Calculated properties

At the a learned potential, harmonic, on a structure that the potential relaxed and DFT didn't level, Na3 S3 Se1 V1 in No. 9 shows a lowest optical phonon at Γ (negative if imaginary) by a learned potential of 47 cm⁻¹, a highest phonon at Γ without the LO shift by a learned potential of 508 cm⁻¹, a lowest phonon among the waves that double the cell (negative if imaginary) by a learned potential of 33 cm⁻¹, a top of the phonon spectrum by a learned potential of 508 cm⁻¹ and a ratio of the lowest phonon gap's upper edge to its lower (1 if there is no gap) by a learned potential of 1.41.
According to DFT (PBE), the Mo1 Si6 W2 (001) surface in No. 21 (19.9 Å thick film) has a surface energy of 2.0 J/m2.
According to r2SCAN+D4, ZnGa5Se6 in P-3m1 has a density-of-states mass of the electrons of 0.16 mₑ, an electrons' least distance to the next band, among the states near their edge of 0.09 eV, an electron mass in the lightest direction of 0.14 mₑ, an electron mass in the heaviest direction of 0.30 mₑ, an electrons' distance to the next band at their edge of 0.26 eV and a density-of-states mass of the holes of 0.88 mₑ.
According to HSE06 hybrid DFT, strontium hydride in No. 225 has a volume of 17 Å³/atom. Measurements on SrH2 (Pnma) find a volume of 14.93 Å³/atom (293 K, diffraction).
According to DFT (PBEsol), copper aluminum ditelluride in No. 122 has a theoretical smallest direct gap of 1.146 eV. When CuAlTe2 (I-42d) is measured, the band gap is 2.06 eV.
According to DFT (PBE), MgTe2 in Pa-3 (on the lattice of RuTe2) has a theoretical smallest direct gap of 0.370 eV.
According to DFT-LDA, Al1 As4 Ga3 in No. 115 has a theoretical band gap of 0.8 eV. Experimentally, Ga0.75Al0.25As (alloy, F-43m) has a band gap of 1.81 eV (film, 300 K, direct, reflectivity).
According to r2SCAN+U, Bi1 Fe2 O5 Rb1 in No. 13 has a volume of 15 Å³/atom.